Calculated properties

monoclinic AgGaSn3 (C2/m) by r²SCAN => cell volume per atom 26 Å³/atom
C1−xSix (x = 0.069) (Fd-3m), random mixed crystal by r²SCAN => cell volume per atom 6 Å³/atom
rock-salt YN (Fm-3m), +1.6% biaxial strain in the (110) plane by SOGGA => cell volume per atom 15 Å³/atom; vs experiment: unstrained YN (Fm-3m): volume = 14.65 Å³/atom (diffraction)
tetragonal BaHgF4 (P4/mmm) by PBEsol => cell volume per atom 17 Å³/atom
tetragonal W3Mo3Pt2 (P-4m2), +2.4% biaxial strain in the (001) plane by r²SCAN => cell volume per atom 16 Å³/atom
monoclinic C2H8N2 (P21/c), at 2 GPa by HSE06+D3 => cell volume per atom 6 Å³/atom; vs experiment: C2H8N2 (P21/c) at ambient pressure: volume = 7.48 Å³/atom (296 K, diffraction)
rhombohedral Ba4HfIr3O12 (R-3m) by r²SCAN => cell volume per atom 14 Å³/atom
monoclinic GeMoO4 (C2/m) by r²SCAN => cell volume per atom 10 Å³/atom
TmMnO3 (Pnma) by r²SCAN => cell volume per atom 11 Å³/atom
RhVO4 (Pnc2) by r²SCAN+U => cell volume per atom 10 Å³/atom
Ca2RuH6 (Fm-3m) by r²SCAN => cell volume per atom 10 Å³/atom
RaSr2Pb6As6 (P-31m) by PBEsol => cell volume per atom 31 Å³/atom
monoclinic PbO2 (C2/m), at 6 GPa by SevenNet-0 (machine-learned potential) => cell volume per atom 13 Å³/atom; vs experiment: PbO2 (P42/mnm) at ambient pressure: volume = 13.87 Å³/atom (diffraction)
MgPb2SnSeS3 (Pm) by r²SCAN => cell volume per atom 25 Å³/atom
monoclinic PbCd3TeSSe2 (Cm) by r²SCAN => cell volume per atom 31 Å³/atom
monoclinic Cs2Ba2NpO6 (C2/m) by r²SCAN => cell volume per atom 23 Å³/atom
RbCdVCl6 (C2) by r²SCAN+U+rVV10 => cell volume per atom 29 Å³/atom
tetragonal YPt2CuGa (I-4m2) by r²SCAN => cell volume per atom 18 Å³/atom
FeCu4Al5 (P4/mmm) by r²SCAN => cell volume per atom 13 Å³/atom
NaCl-type CdS by r²SCAN => cell volume per atom 20 Å³/atom; vs experiment: CdS (F-43m): volume = 24.81 Å³/atom (diffraction)
orthorhombic Ru5Al6Ge (Immm) by r²SCAN => cell volume per atom 14 Å³/atom
monoclinic KNaZn3O4 (Cm), +1.5% biaxial strain in the (001) plane by MACE-MPA-0 (machine-learned potential) => cell volume per atom 14 Å³/atom
trigonal HfSnS2Se2 (P-3m1), -1% biaxial strain in the (0001) plane by LDA => cell volume per atom 22 Å³/atom
triclinic C16H10AgF6N4O2Sb (P-1) by r²SCAN+rVV10 => cell volume per atom 12 Å³/atom